Computed values

compound; space group; system; measured; functional; remark; result
BaSrCuO₃; C2/m; -; -; r2SCAN+U; -; mean atomic volume 16 A^3/atom
HoNi2Si2; I4/mmm; -; -; DFT-r2SCAN; -; "Fermi-surface rms of the electron group velocity 0.47 ×10⁶ m/s; logarithmic average phonon frequency ω_log 20 meV; α²F(ω)/ω-weighted RMS phonon energy 27 meV; Eliashberg function moment 2∫ω α²F(ω) dω 320 meV²; median phonon energy weighted by α²F(ω)/ω 18 meV; highest phonon energy ħω_max 50 meV"
PaHTeBr; R3m; -; -; r2SCAN+rVV10; -; "6d-projected local density of states at the Fermi level per eV per protactinium atom 0.14; 5f-projected local density of states at the Fermi level per eV per protactinium atom 1.93; 1s-projected local density of states at the Fermi level per eV per hydrogen atom 0.00; 5s-projected local density of states at the Fermi level per eV per tellurium atom 0.005; 5p-projected local density of states at the Fermi level per eV per tellurium atom 0.066; 4p-projected local density of states at the Fermi level per eV per bromine atom 0.030"
Ba₆PdPt₂Au; R3; -; -; DFT-r2SCAN; -; "mean atoms-in-molecules (AIM) charge on Ba 1.08 e; mean atoms-in-molecules (AIM) charge on Pd -1.56 e; mean atoms-in-molecules (AIM) charge on Pt -1.74 e; mean atoms-in-molecules (AIM) charge on Au -1.41 e"
IrSnPb; P4/mmm; SL with (m, n) = (2, 2); -; PET-OMAD-S (machine-learned potential); -; "isotropic shear modulus μ (Hill approximation) 26.96 GPa; modulus of elasticity (Hill average) 74.33 GPa; VRH Poisson's ratio 0.379; polycrystalline P-wave velocity 3.296 km/s; transverse acoustic velocity v_T in polycrystalline form 1.457 km/s; θ_D from elastic constants 173.2 K"
Mg₂In₉Sn; P4/mmm; -; -; DFT-r2SCAN; -; density of electronic states at ε_F 0.37 per eV per atom
zinc blende BeSe; F4̄3m; 600 K; -; DFT-r2SCAN; -; "cubic-to-harmonic force ratio in percent at classical thermal displacements 22; percent 4-phonon contribution to τ⁻¹ of heat-carrying phonons 23; percentage of lattice thermal conductivity from wave-like tunnelling 0.00"
Au₂AgIn; P4/mmm; -; -; DFT-r2SCAN; -; computed bandgap energy 0.0 eV
Mn₂Co₄GaSi; R3̄m; -; -; DFT-r2SCAN; -; mean atomic volume 11 A^3/atom
Sr2Fe2OS2F2; I4/mmm; at 300 K; -; DFT-r2SCAN; -; "median mean free path of heat carriers 10 nm; median group velocity v_g of the heat carriers 2.6 km/s; median τ of heat-carrying phonons 3.8 ps"
AcMgHgH; P4/nmm; -; -; DFT-r2SCAN; -; "closest Ac–H contact distance 2.59 angstrom; closest Mg–Hg contact distance 2.91 angstrom"
lanthanum indate/barium titanate interface, pseudomorphic on PrScO₃(001); -; -; -; a dielectric-dependent hybrid with spin–orbit coupling; this method failed a lab check: barrier for electrons; conduction band offset ΔE_c (positive if lower in LaInO₃) -1.64 eV
C₈H₁₄O₄; P2₁/c; -; -; r2SCAN+rVV10; -; "convex hull distance ΔE_hull 88 meV/atom; crystal binding energy relative to isolated atoms 4.55 eV/atom; ρ 1.41 g/cc"
Sr2CaLaIr; P4/mmm; neutral Sr vacancy, 30-atom cell, from the pure elements; -; vdW-DF; doubtful: it includes the strain energy of another functional's geometry; formation energy E_f 1.0 eV
CaAgZn; Ima2; -; -; DFT-r2SCAN; -; "plasma frequency 4.47 eV; RMS Fermi velocity 5.60 ×10⁵ m/s; product of resistivity and mean free path 15.3 ×10⁻¹⁶ Ω m²; smallest intraband plasma frequency 3.72 eV; maximum plasma frequency 5.16 eV; ρλ product along the best axis 11.8 ×10⁻¹⁶ Ω m²"
I4₁/amd yttrium phosphate (110) with a P3̄m1 MgBe₂N₂(0001) overlayer; -; -; -; r2SCAN+rVV10; -; "work of interfacial separation 0.95 J m⁻²; minimum atom–atom distance between film and substrate 1.69 angstrom; interface dipole Δ -0.25 eV"
Ba₂GaSnAs; P2₁/m; -; -; HSE06 with spin–orbit coupling; -; "relaxation-time-normalized electrical conductivity of the undoped crystal along its most conductive axis at 300 K 0.096 ×10¹⁸ per Ω m s; relaxation-time-normalized electrical conductivity of the undoped crystal along its most conductive axis at 600 K 2.0 ×10¹⁸ per Ω m s; relaxation-time-normalized electrical conductivity of the undoped crystal along its most conductive axis at 900 K 6.7 ×10¹⁸ per Ω m s; undoped electrical conductivity normalised by relaxation time τ (second principal axis, 300 K) 0.028 ×10¹⁸ per Ω m s; undoped electrical conductivity normalised by relaxation time τ (second principal axis, 600 K) 0.54 ×10¹⁸ per Ω m s; undoped electrical conductivity normalised by relaxation time τ (second principal axis, 900 K) 1.7 ×10¹⁸ per Ω m s"
P3̄m1 lanthanum oxysulfide (011̄1) with a P4/mmm iron platinum (001) overlayer; -; -; -; r2SCAN+rVV10; -; "minimum atom–atom distance between film and substrate 2.02 angstrom; interface dipole Δ 1.66 eV"
wurtzite BN; -; -; "BN (cubic, F-43m): electronic permittivity 4.5 (300 K), refractive index 2.12; BN (hexagonal layered (hBN), P63/mmc): size of the birefringence 0.9 (single crystal, at 250 nm, optically negative, imaging spectroscopic ellipsometry)"; DFT-r2SCAN; -; "lowest optical phonon frequency at Γ (imaginary shown as negative) 487.3 cm^-1; mean electronic dielectric constant ε_∞ 4.462; mean long-wavelength refractive index 2.112; birefringence n_∥ − n_⊥ relative to the optic axis 0.036"
LiAcMn₂H₈; R3̄; -; -; DFT-r2SCAN; -; absolute value of the spin moment μ_S at the Mn site (SOC included) 3.30 μB
RbKCl₆; P2/m; -; -; r2SCAN+rVV10 shifted to the HSE06 gap; -; "refractive index (589 nm, 35° from c) 1.61; real part of the refractive index at 589 nm with the electric field 20° off the b axis 1.61; refractive index at 589 nm in a direction 42° from the a axis 2.75"
SnO₀.₁₅₂Se₁.₈₄₈; P3̄m1; random-alloy phase; -; r2SCAN+rVV10; -; "energy of mixing 28.0 meV/atom; interaction parameter Ω 0.600 eV per shared site; ρ 5.74 g/cc; volume in excess of the Vegard's law prediction 2.6 %"
Pd8Cu2Au3; P2/m; -; -; DFT-r2SCAN; -; "4d-projected local density of states at the Fermi level per eV per palladium atom 1.27; 3d-projected local density of states at the Fermi level per eV per copper atom 0.63; 5d-projected local density of states at the Fermi level per eV per gold atom 0.26"
C₂₀H₁₂N₂O₄Pb; P1̄; -; -; r2SCAN+rVV10 shifted to the HSE06 gap; -; "refractive index n (λ → ∞) 1.87; clamped-ion dielectric permittivity ε(∞) 3.49; n at 589 nm 1.94; optical anisotropy Δn in the long-wavelength limit 0.356; Δn(589 nm) 0.417; Abbe value 17"